Measured properties

Researchers measured C9H6LuO7 (P-1, Z = 2, 295 K, diffraction) and found that its unit cell volume is 494.2 Å³, or 10.74 Å³ per atom. When K3Fe2O4 (Fddd, Z = 8, diffraction) is measured, the unit cell volume is 1168 Å³, or 16.22 Å³ per atom. When Nd (hexagonal, P63/mmc, 4 atoms per cell) is measured, the unit cell volume is 136.7 Å³, or 34.18 Å³ per atom. When Cd2Os2O7 (pyrochlore, Fd-3m, 88 atoms per cell) is measured, the unit cell volume is 1049 Å³, or 11.92 Å³ per atom. Researchers measured CuAlSe2 (chalcopyrite, I-42d, 16 atoms per cell, 298 K) and found that its unit cell volume is 343.7 Å³, or 21.48 Å³ per atom. When Sr2Fe2H2OF10 (Cmce, Z = 8, diffraction) is measured, the unit cell volume is 1680 Å³, or 12.35 Å³ per atom. Researchers measured Ag3YCl6 (Na3GdCl6 type, R-3, hexagonal axes, 30 atoms per cell) and found that its unit cell volume is 747.5 Å³, or 24.92 Å³ per atom. When COS (F0_2, R3m, hexagonal axes, Z = 3, below 135 K) is measured, the unit cell volume is 196 Å³, or 21.78 Å³ per atom. When LaSiBO5 (P3121, Z = 3, diffraction) is measured, the unit cell volume is 274.3 Å³, or 11.43 Å³ per atom. Researchers measured ThB4 (UB4 type, P4/mbm, Z = 4, powder) and found that its unit cell volume is 216.8 Å³, or 10.84 Å³ per atom. Researchers measured K2NiO2 (I4/mmm, Z = 2, diffraction) and found that its unit cell volume is 200.6 Å³, or 20.06 Å³ per atom. When Co2NbSn (Fm-3m, 16 atoms per cell, 298 K) is measured, the unit cell volume is 232.9 Å³, or 14.56 Å³ per atom. When PdO (tetragonal, P42/mmc, 4 atoms per cell, 293 K) is measured, the unit cell volume is 49.62 Å³, or 12.41 Å³ per atom. Researchers measured MnV2O4 (Fd-3m, 56 atoms per cell, diffraction) and found that its unit cell volume is 618.5 Å³, or 11.04 Å³ per atom. Researchers measured PuP (NaCl type, Fm-3m, 8 atoms per cell) and found that its unit cell volume is 180.3 Å³, or 22.53 Å³ per atom. Researchers measured GdCo4B4 (P42/nmc, 18 atoms per cell, 298 K) and found that its unit cell volume is 179.3 Å³, or 9.96 Å³ per atom.